Calculated properties

crystal  space group  case  method  result  lab value
Na3Bi2(BO3)3  P21/c  gap: own, wavelength: 589, thickness: 500  r²SCAN  calculated offset of the absorption edge above E_g 0.07 eV; calculated Kane parameter E_p for the transition across the lowest direct bandgap 0.32 eV; index of refraction at 589 nm 1.89; birefringence at a wavelength of 589 nm 0.149  -
CaTe3O8  C2/c  gap: HSE06, wavelength: 589, thickness: 500  an independent-particle absorption spectrum (r2SCAN, shifted to HSE06's gap)  calculated offset of the absorption edge above E_g 0.15 eV; index of refraction at 589 nm 2.17; birefringence at a wavelength of 589 nm 0.184  refractive index 2.095 (carlfriesite, single crystal, at 589 nm), size of the birefringence 0.208 (at 589 nm, difference of the sodium-light indices of Williams and Gaines)